First-principles data

We ran GGA-PBEsol on zinc oxide in F-43m, no. 216 (uniaxial strain ∥ [110]: -2.4%) and found that its reciprocal of the direction-averaged inverse hole effective mass is 0.338 mₑ, its Voigt–Reuss–Hill shear modulus is 37.81 GPa, its Young's modulus (Voigt–Reuss–Hill average) is 104.7 GPa, its ΔE vs. the undeformed cell is 2.710 meV per atom and its uniaxial stress (tension positive) is -2.655 GPa. When unstrained ZnO (P63mc) is measured, the hole mass is 0.59 m_e (overall value) and the Young's modulus is 123 GPa. When unstrained ZnO (wurtzite, P63mc) is measured, the shear modulus is 46 GPa (Voigt average from measured single-crystal stiffnesses).
When CaTi<sub>2</sub>Ga<sub>4</sub> in I4/mmm, no. 139 is calculated with GGA-PBE, the calculated E<sub>gap</sub> is 0.00 eV.
When Li<sub>3</sub>IrSi in R3m, no. 160 is calculated with r²SCAN, the cell volume per atom is 13.3 A^3/atom.
When hexagonal close-packed titanium is calculated with GGA-PBEsol, the a is 2.902 angstrom, the c-axis lattice parameter is 4.586 angstrom, the calculated density is 4.753 g/cc, the mean nearest-neighbor separation is 2.840 angstrom, the d<sub>min</sub>(Ti–first shell) is 2.840 angstrom and the maximum distance from Ti to its first-shell neighbors is 2.902 angstrom. Measurements on it find a = 2.95, c = 4.69 Å (hcp, 298 K) and a density of 4.51 g/cm³ (hex).
When LiNiVO4 in P4122 is calculated with r²SCAN+U (remark: the magnetic order is undecided), the largest atomic magnetic moment is 1.68 Bohr magnetons, the magnetization is 0.00 T and the ferromagnetic stabilization energy relative to the lowest competing magnetic order is 0.0 meV per magnetic atom.
When LiSbN<sub>2</sub> in R-3m, no. 166 is calculated with r²SCAN, the calculated density is 5.89 g/cc and the atomisation energy per atom is 3.48 eV per atom.
When Mg<sub>3</sub>SeO<sub>6</sub> in R3, no. 146 is calculated with r²SCAN, the calculated density is 4.18 g/cc, the signed distance to the hull of all other phases (positive above) is 51 meV per atom and the atomisation energy per atom is 4.55 eV per atom.
We ran GGA-PBEsol on PbCdSe2 in R-3m (remark: doubtful) and found that its low-frequency dielectric constant is 64.9.
When WZ indium phosphide is calculated with GGA-PBEsol, the reciprocal of the direction-averaged inverse hole effective mass is 0.145 mₑ, the Voigt–Reuss–Hill shear modulus is 31.94 GPa, the Young's modulus (Voigt–Reuss–Hill average) is 82.63 GPa, the elastic tensor component C<sub>11</sub> is 112.9 GPa and the elastic tensor component C<sub>12</sub> is 48.91 GPa. Measurements on InP (F-43m) find a shear modulus of 34 GPa and a Young's modulus of 89 GPa. Measurements on InP (P63mc) find a hole mass of 0.81 m_e (nanostructure, along c, magneto-photoluminescence up to 29 T).
We ran HSE on NaSmO<sub>2</sub> in Fd-3m, no. 227 (remark: 4f levels left out) and found that its calculated E<sub>g</sub> (direct) is 5.33 eV.
We ran r²SCAN on Li3Al2Ta3O12 in R3 and found that its magnetization M is 0.00 μB/atom.
When Cu<sub>3</sub>Mg<sub>5</sub>O<sub>8</sub> in Pccm, no. 49 is calculated with r²SCAN, the maximal altermagnetic spin-splitting energy is 0.10 eV, the average altermagnetic (AM) splitting of opposite-spin bands is 0.013 eV and the altermagnetic (AM) stabilisation energy ΔE = min(E<sub>non</sub>-AM) − min(E<sub>AM</sub>) is 4.6 meV per magnetic atom.
When VSnS4 in Cmmm (at 1 GPa) is calculated with GGA-PBEsol, the a is 8.006 angstrom, the cell length b is 8.033 angstrom, the c-axis lattice parameter is 3.727 angstrom, the calculated density is 4.128 g/cc, the mean nearest-neighbor separation is 2.369 angstrom and the d<sub>min</sub>(S–first shell) is 2.334 angstrom.
When Ti3InN in Pm-3m is calculated with r²SCAN, the largest atomic magnetic moment is 0.38 Bohr magnetons, the magnetization is 0.00 T, the absolute DOS spin polarization at E<sub>F</sub> is 0.0 % and the ferromagnetic stabilization energy relative to the lowest competing magnetic order is -8 meV per magnetic atom.
We ran r²SCAN on Y<sub>2</sub>FeIr<sub>3</sub> in R-3m, no. 166 and found that its calculated E<sub>gap</sub> is 0.00 eV.
When MgCuP in Pnma is calculated with r²SCAN, the bulk modulus B<sub>0</sub> is 101 GPa.
When MgCd2ZnO4 in Amm2 is calculated with PBE0@PBE, the calculated E<sub>gap</sub> is 2.57 eV.
When praseodymium rhodium silicide (PrRh2Si2) in I4/mmm, #139 is calculated with GGA-PBE (remark: 4f moments left out), the magnetization M is 0.00 μB/atom.
We ran a calculation of effective masses (r²SCAN on HSE06's structure, without spin-orbit coupling) on ThSeS in Pnma, no. 62 and found that its ⟨m<sub>h</sub>*⟩ is 0.56 mₑ, its electron effective mass for density of states calculations is 0.56 mₑ, its lightest principal electron mass is 0.54 mₑ, its heaviest principal electron mass is 0.60 mₑ, its energy separation to the next conduction band at the CBM is 0.95 eV and its hole density-of-states effective mass (r2SCAN) is 0.56 mₑ.
When rubidium antimonide in Fm-3m, no. 225 (constrained to the K<sub>3</sub>Sb lattice) is calculated with GGA-PBEsol, the lowest ω<sub>opt</sub>(Γ) (< 0 if imaginary) is 59.62 cm⁻¹ and the birefringence (n<sub>e</sub> − n<sub>o</sub>) is 0.000.
We ran GGA-PBE on CaYb<sub>2</sub>WO<sub>6</sub> in P2<sub>1</sub>/c, no. 14 and found that its calculated density is 8.45 g/cc, its signed distance to the hull of all other phases (positive above) is 31 meV per atom and its atomisation energy per atom is 6.03 eV per atom.
We ran r²SCAN+rVV10 on YBrCl<sub>4</sub> in P2<sub>1</sub>/m, no. 11 and found that its calculated density is 3.37 g/cc, its signed distance to the hull of all other phases (positive above) is 9 meV per atom and its atomisation energy per atom is 3.68 eV per atom.
When iron(II) oxide in P4<sub>2</sub>/mmc, no. 131 is calculated with r²SCAN+U, the maximal altermagnetic spin-splitting energy is 1.96 eV, the average altermagnetic (AM) splitting of opposite-spin bands is 0.614 eV and the altermagnetic (AM) stabilisation energy ΔE = min(E<sub>non</sub>-AM) − min(E<sub>AM</sub>) is 3.3 meV per magnetic atom.
When Cu3Au-type PtCu<sub>3</sub> (ε<sub>biax</sub> = +1.5% in the (111) plane, all other strains zero) is calculated with GGA-PBEsol, the mean nearest-neighbor separation is 2.606 angstrom, the d<sub>min</sub>(Cu–first shell) is 2.606 angstrom and the maximum distance from Cu to its first-shell neighbors is 2.632 angstrom.
We ran DFT-LDA on HgZnSe<sub>2</sub> in P3m1, no. 156 and found that its lowest ω<sub>opt</sub>(Γ) (< 0 if imaginary) is 30.98 cm⁻¹.
When InGa<sub>2</sub>PBi<sub>2</sub> in I-4m2, no. 119 is calculated with r²SCAN, the enthalpy of formation is -0.06 eV per atom.
When HfGeTe<sub>4</sub> in Cmc2<sub>1</sub>, no. 36 is calculated with r²SCAN+rVV10, the area-normalized exfoliation energy is 22.7 meV/Å².
When rock-salt ScAs in Fm-3m (-2.4% biaxial strain in the (001) plane) is calculated with GGA-PBEsol, the lowest ω<sub>opt</sub>(Γ) (< 0 if imaginary) is 237.0 cm⁻¹, the basal-plane resistivity due to electron-phonon scattering at 300 K is 11.66 μΩ·cm, the phonon-induced electrical resistivity in the c direction at 300 K is 14.17 μΩ·cm, the e-ph coupling constant is 0.118 and the electron MFP at 300 K is 29.23 nm. Experiment gives unstrained ScAs (Fm-3m) a resistivity of 219 μΩ cm (powder, 300 K, four-lead).
When cesium metagermanate in Cmcm, no. 63 is calculated with r²SCAN, the low-frequency dielectric constant is 8.0.
We ran r²SCAN+rVV10 on aluminum niobate in Pbcn, no. 60 and found that its magnetization M is 0.00 μB/atom.
We ran PBE+D3(BJ) on SrMgSi in P-6m2, no. 187 (constrained to the SrAlSi lattice) and found that its average DOS within approximately ±0.2 eV of the Fermi level is 0.399 states/eV per atom and its mean Fermi speed is 3.171 10⁵ m/s.
When ZrTeO<sub>4</sub> in Cmmm, no. 65 is calculated with LDA (VWN), the reciprocal of the direction-averaged inverse hole effective mass is 2.715 mₑ.